Within r2SCAN, rhombohedral Ga7Sn6 intermetallic [R-3m] is found to have a total DOS at the Fermi energy calculated with SOC of 0.39 per eV per atom.
Within HSE06, γ-cupric molybdate is found to have a computed smallest direct band-gap energy Eg,dir of 3.43 eV.
trigonal niobium hemicarbide [P-3m1] was studied in r2SCAN, where its Drude plasma energy equals 3.1 eV, its square root of the mean-square Fermi velocity equals 0.47 ×10⁶ m/s, its Allen–Dynes logarithmically averaged phonon energy equals 22 meV, its λ-weighted rms phonon frequency √⟨ω²⟩ equals 34 meV, its EPC constant λ × second moment of the phonon energy ⟨ω²⟩ equals 240 meV² and its phonon energy at which the cumulative electron-phonon coupling λ(ω) reaches half its total equals 22 meV.
Within r2SCAN, triclinic In5SnO6(OH)6 [P1] is found to have a 633 nm reflectivity contrast between light polarizations of 2 points, a mean interband contribution to Im ε between 800 and 2500 nm of 0.9, an average 700–1350 nm optical absorption per particle volume for a small spherical nanoparticle in water of 27.5 μm² per μm³ and an average 400–700 nm optical absorption per particle volume for a small spherical nanoparticle in water of 1.1 μm² per μm³.
triclinic C28H28CuN2O8 [P-1] was studied in r2SCAN+rVV10, where its magnetisation μ0M equals 0.019 T.
In experiments on VPd3 (I4/mmm), the shear modulus is 75.5 GPa (ultrasonic sound velocities at 10 MHz) and the bulk modulus is 180.3 GPa (ultrasonic sound velocities at 10 MHz). hexagonal VPd3 intermetallic [P6_3/mmc] was studied in r2SCAN, where its shear modulus μ equals 61.3 GPa, its Young's modulus equals 166 GPa, its Poisson's ratio ν equals 0.35, its density ρ equals 10.6 g/cm^3, its incompressibility K equals 186 GPa and its elastic anisotropy index Aᵁ equals 0.54.
Within r2SCAN+rVV10 shifted to the HSE06 gap, triclinic C14H36Cd2Cl8N6 [P-1] is found to have a direct absorption onset at α = 1 μm⁻¹ of 5.12 eV, a computed E_onset − Eg of 0.14 eV, a direct absorption onset at α = 10 μm⁻¹ of 6.34 eV, an absorption coefficient at 589 nm from direct transitions of 0.00 per μm and an ideal solar cell efficiency η (thickness L = 0.5 μm, direct absorption) of 0.0 %.
Within r2SCAN, tetragonal MgGaSn2 intermetallic [P4/mmm] is found to have a partial DOS of Ga 4s states at EF per eV and Ga atom of 0.14, a partial DOS of Ga 4p states at EF per eV and Ga atom of 0.28, a partial DOS of Sn 5s states at EF per eV and Sn atom of 0.093 and a partial DOS of Sn 5p states at EF per eV and Sn atom of 0.45.
Within r2SCAN, tetragonal YAu2Zn6 intermetallic [P4/mmm] is found to have a spectral width of the hyperbolic regime of 0.00 eV and a ⟨ε2^inter⟩ (800–2500 nm) of 33.
Cu13Zn3 [P-6m2] was studied in r2SCAN, where its average volume per atom equals 11.8 Å³/atom.
Experimentally, WSb2O6 (P-1) has a highest zone-centre phonon of 884 cm⁻¹ (nanostructure, 295 K, Raman). triclinic WSb2O6 [P-1] was studied in r2SCAN (remark: without LO-TO splitting), where its maximum zone-center phonon frequency (no LO-TO splitting) equals 985 cm-1.
Within r2SCAN+rVV10, orthorhombic TiV3C4 (titanium vanadium carbide) [Pmm2] is found to have an electronic DOS in a window of about ±0.2 eV centered on the Fermi energy of 0.532 states/eV per atom.